First-principles data

[GFN1-xTB (tight binding)] InGa3As4 in Amm2: mean atomic volume = 24.3 Å³ per atom
[r²SCAN] WPd12 in Im-3: mean atomic volume = 15.5 Å³ per atom
[r²SCAN] Mn2TeO6 in Pbcn: mean atomic volume = 10.6 Å³ per atom
[GGA-PBEsol] BaCaAl4Se4Te4 in C222, -0.75% uniaxial strain along [010]: mean atomic volume = 29.5 Å³ per atom
[mBEEF] Rb2PdCd2Cl8 in C2/m: mean atomic volume = 28.5 Å³ per atom
[r²SCAN] Ti2RhPt in C2/m: mean atomic volume = 15.1 Å³ per atom
[MS-B86bl] FeSi2 in Fm-3m, +0.5% biaxial strain in the (111) plane: mean atomic volume = 12.9 Å³ per atom [lab value: unstrained FeSi2 (P4/mmm): volume 12.47 Å³/atom (diffraction)]
[r²SCAN] LaVB4 in P6/mmm: mean atomic volume = 10.4 Å³ per atom
[BEEF-vdW] CaZn2Al2 in P4/nmm: mean atomic volume = 19.9 Å³ per atom
[r²SCAN] Ti3Ni2 in Pmmm: mean atomic volume = 14.1 Å³ per atom
[rev-vdW-DF2] AgSbS2 in Pma2: mean atomic volume = 21.8 Å³ per atom [lab value: AgSbS2 (C2/c): volume 23.17 Å³/atom (diffraction)]
[HSE] Rh3Pd2PtO6 in C2/m: mean atomic volume = 11.8 Å³ per atom
[r²SCAN] MnFe2Ga3 in Cmmm: mean atomic volume = 13.2 Å³ per atom
[r²SCAN+U] Mg8V5O16 in P1: mean atomic volume = 10.1 Å³ per atom
[r²SCAN] MoTc2Ga in P42/mmc: mean atomic volume = 14.4 Å³ per atom
[DFT-LDA] KLaHfTiO6 in F-43m: mean atomic volume = 12.4 Å³ per atom
[HSE12s+SOC] GaSnBi2 in Fm-3m: mean atomic volume = 28.1 Å³ per atom
[r²SCAN] Zr6NiPb2 in P-62m: mean atomic volume = 22.1 Å³ per atom
[r²SCAN] La4PSe3 in I4/mmm, +1.5% biaxial strain in the (001) plane: mean atomic volume = 29.1 Å³ per atom
[WC] BaIn2 in Imma, +1.5% biaxial strain in the (001) plane: mean atomic volume = 32.0 Å³ per atom
[r²SCAN] Rb2K4NaMg8Ga8NH2O2F48 in P1: mean atomic volume = 14.1 Å³ per atom
[GGA-PBEsol] HfSi3O8 in P2/m: mean atomic volume = 9.0 Å³ per atom
[PET-OMat-S (machine-learned potential)] ZnIn4P4Se in R3m: mean atomic volume = 26.0 Å³ per atom
[SevenNet-0 (machine-learned potential)] CaNiGe in P4/nmm: mean atomic volume = 19.4 Å³ per atom
[r²SCAN+rVV10] Y2Cu4Pb5 in I4/mmm: mean atomic volume = 22.2 Å³ per atom
[r²SCAN] Al2LaCu in F-43m: mean atomic volume = 19.8 Å³ per atom
[HSE] Cs23Ti12O35 in P1: mean atomic volume = 23.8 Å³ per atom
[r²SCAN] α-VIr, -1.2% uniaxial strain along [010]: mean atomic volume = 13.5 Å³ per atom [lab value: unstrained VIr (Cmmm): volume 13.67 Å³/atom (diffraction)]
[r²SCAN] Sc2AuZn2 in Cm: mean atomic volume = 18.4 Å³ per atom
[r²SCAN+rVV10] AgBi2SbO6 in P2_1/c: mean atomic volume = 15.1 Å³ per atom
[r²SCAN] Ni3Ge0.75Sn0.25 in Pm-3m, random mixed crystal: mean atomic volume = 11.4 Å³ per atom
[PET-OMAD-S (machine-learned potential)] Au7Cu2In2 in Immm, -1.5% biaxial strain in the (001) plane: mean atomic volume = 17.1 Å³ per atom